Computed values

monoclinic ordered Zr₀.₅Ti₀.₅Pd [No. 11] by r²SCAN => net spin moment 0.00 μ_B/atom
monoclinic Ti₃NbO₈ [No. 12] by r²SCAN+U => net spin moment 0.00 μ_B/atom
FeMnO3 [R-3] by PBEsol => net spin moment 0.20 μ_B/atom
BiReO4 [Cmcm] by r²SCAN => net spin moment 0.00 μ_B/atom
Mg2Ti3O8 [P63mc] by r²SCANh => net spin moment 0.00 μ_B/atom
tetragonal ThTcSi [No. 129] by r²SCAN => net spin moment 0.00 μ_B/atom
monoclinic Ce₈C₄O₃ [No. 12] by r²SCAN => net spin moment 0.47 μ_B/atom
tetragonal LiMo₂O₆ [No. 136] by r²SCAN (remark: the magnetic order is undecided) => net spin moment 0.05 μ_B/atom
TiW2B4 [Pmma] by r²SCAN => net spin moment 0.00 μ_B/atom
orthorhombic CuCoF₄ [No. 65] by r²SCAN+U => net spin moment 0.33 μ_B/atom
tetragonal ScCrRu₂C [No. 123] by r²SCAN => net spin moment 0.00 μ_B/atom
orthorhombic Ga₂TaO₅ [No. 58] by r²SCAN => net spin moment 0.00 μ_B/atom
tetragonal Ti₈In [No. 139] by r²SCAN => net spin moment 0.00 μ_B/atom
hexagonal LuMnC₂ [No. 194] by PBEsol => net spin moment 0.36 μ_B/atom
monoclinic La₂Fe₁₂P₇ [No. 6] by r²SCAN => net spin moment 0.00 μ_B/atom
EuPd2(SO4)4 [C2/m] by r²SCAN => net spin moment 0.22 μ_B/atom
rhombohedral LiCuSn₂Te₃ [No. 160] by HSE06 => net spin moment 0.00 μ_B/atom
NaFeO2 [P213] by HSE06 => net spin moment 0.00 μ_B/atom [expt.: NaFeO2 (R-3m): saturation moment per atom = 1.25 μB (in a saturating field, pulsed-field magnetization to 25 T)]
Pd2AsO4 [P-1] by r²SCAN => net spin moment 0.06 μ_B/atom
monoclinic CaLa₄Fe [No. 11] by r²SCAN => net spin moment 0.00 μ_B/atom
monoclinic Pd₁₁Ag₂₄Po [No. 8] by r²SCAN => net spin moment 0.00 μ_B/atom
hexagonal Ba₃RhSe₅ [No. 190] by r²SCAN => net spin moment 0.00 μ_B/atom
tetragonal TiSi₂O₆ [No. 122] by HSE06 => net spin moment 0.00 μ_B/atom
Ag2TeO2 [Pc] by r²SCAN+rVV10 => net spin moment 0.00 μ_B/atom